{"formula": "CoC6O2N6H8", "sg": "C2/m, #12", "xc": "r2SCAN+rVV10", "remark": "has imaginary modes; without LO-TO splitting", "highest-frequency Γ mode without LO–TO splitting [cm⁻¹]": 3312}
{"formula": "famatinite (Cu3SbS4)", "xc": "DFT-PBEsol", "remark": "without LO-TO splitting", "highest-frequency Γ mode without LO–TO splitting [cm⁻¹]": 306, "observed": "Cu3SbS4 (I-42m): highest zone-centre phonon 340 cm⁻¹ (nanostructure, micro-Raman)"}
{"formula": "Hf3S2SeTe3", "sg": "R3, #146", "case": "-1% biaxial strain in the (0001) plane", "xc": "r2SCAN+D3(BJ)", "remark": "without LO-TO splitting", "highest-frequency Γ mode without LO–TO splitting [cm⁻¹]": 285}
{"formula": "AlPdTi", "sg": "P6_3/mmc, #194", "xc": "EAM (force field)", "remark": "without LO-TO splitting", "highest-frequency Γ mode without LO–TO splitting [cm⁻¹]": 289}
{"formula": "PbCdLi2Br6", "sg": "R3, #146", "xc": "DFT-r2SCAN", "remark": "without LO-TO splitting", "highest-frequency Γ mode without LO–TO splitting [cm⁻¹]": 226}
{"formula": "SnCuRhTi", "sg": "F-43m, #216", "xc": "DFT-PBEsol", "remark": "without LO-TO splitting", "highest-frequency Γ mode without LO–TO splitting [cm⁻¹]": 208}
{"formula": "Pb4CdZnSr4O2S12", "sg": "P-4, #81", "xc": "DFT-PBEsol", "remark": "without LO-TO splitting", "highest-frequency Γ mode without LO–TO splitting [cm⁻¹]": 507}
{"formula": "Ti3Sc4O12", "sg": "P-1, #2", "xc": "DFT-r2SCAN", "remark": "without LO-TO splitting", "highest-frequency Γ mode without LO–TO splitting [cm⁻¹]": 781}
{"formula": "L12 TiIr3", "sg": "Pm-3m", "xc": "vdW-DF3-opt1", "remark": "without LO-TO splitting", "highest-frequency Γ mode without LO–TO splitting [cm⁻¹]": 208}
{"formula": "TmRh3C", "sg": "Pm-3m", "xc": "DFT-r2SCAN", "remark": "without LO-TO splitting", "highest-frequency Γ mode without LO–TO splitting [cm⁻¹]": 345}
{"formula": "MnZnBaTe3", "sg": "Cmcm, #63", "xc": "r2SCAN+rVV10", "remark": "without LO-TO splitting", "highest-frequency Γ mode without LO–TO splitting [cm⁻¹]": 190}
{"formula": "Ta2ScLaO8", "sg": "C2, #5", "case": "-3% biaxial strain in the (100) plane, other dimensions held", "xc": "DFT-PBEsol", "remark": "without LO-TO splitting", "highest-frequency Γ mode without LO–TO splitting [cm⁻¹]": 827}
{"formula": "MgAgPO4", "sg": "I-4, #82", "xc": "DFT-r2SCAN", "remark": "without LO-TO splitting", "highest-frequency Γ mode without LO–TO splitting [cm⁻¹]": 1037}
{"formula": "GaB4N3P2", "sg": "R3m, #160", "xc": "PET-MAD-S 1.6 (machine-learned potential)", "remark": "without LO-TO splitting", "highest-frequency Γ mode without LO–TO splitting [cm⁻¹]": 1138}
{"formula": "buetschliite-type K2MnSe2O6", "xc": "r2SCAN+U", "remark": "without LO-TO splitting", "highest-frequency Γ mode without LO–TO splitting [cm⁻¹]": 815}
{"formula": "NiCaSrF6", "sg": "P-31c, #163", "xc": "r2SCAN+U", "remark": "without LO-TO splitting", "highest-frequency Γ mode without LO–TO splitting [cm⁻¹]": 474}
{"formula": "Cr4AlCuSe8", "sg": "F-43m, #216", "xc": "DFT-r2SCAN", "remark": "without LO-TO splitting", "highest-frequency Γ mode without LO–TO splitting [cm⁻¹]": 338}
{"formula": "Mg4RhPd2Au", "sg": "R-3m", "case": "+1% uniaxial strain along [0001]", "xc": "PET-MAD-S 1.6 (machine-learned potential)", "remark": "without LO-TO splitting", "highest-frequency Γ mode without LO–TO splitting [cm⁻¹]": 292}
{"formula": "Pm2O3", "sg": "Ia-3", "xc": "DFT-r2SCAN", "remark": "without LO-TO splitting", "highest-frequency Γ mode without LO–TO splitting [cm⁻¹]": 557}
{"formula": "tetragonal SiS2", "sg": "I-42d", "case": "+0.8% biaxial strain in the (110) plane", "xc": "DFT-PBEsol", "remark": "without LO-TO splitting", "highest-frequency Γ mode without LO–TO splitting [cm⁻¹]": 539, "observed": "unstrained SiS2 (bulk chain structure of edge-sharing tetrahedra, Ibam): highest zone-centre phonon 630 cm⁻¹ (Raman)"}
{"formula": "Be2HgPbTe4", "sg": "P3m1, #156", "xc": "DFT-r2SCAN", "remark": "without LO-TO splitting", "highest-frequency Γ mode without LO–TO splitting [cm⁻¹]": 435}
{"formula": "MoKRb2F6", "sg": "Fm-3m, #225", "xc": "r2SCAN+U", "remark": "has imaginary modes; without LO-TO splitting", "highest-frequency Γ mode without LO–TO splitting [cm⁻¹]": 545}
{"formula": "Al3Ni5", "sg": "Cmmm, #65", "xc": "optB88-vdW", "remark": "without LO-TO splitting", "highest-frequency Γ mode without LO–TO splitting [cm⁻¹]": 395}
{"formula": "Ga2Sr2SiO7", "sg": "P2_1, #4", "xc": "DFT-r2SCAN", "remark": "without LO-TO splitting", "highest-frequency Γ mode without LO–TO splitting [cm⁻¹]": 996}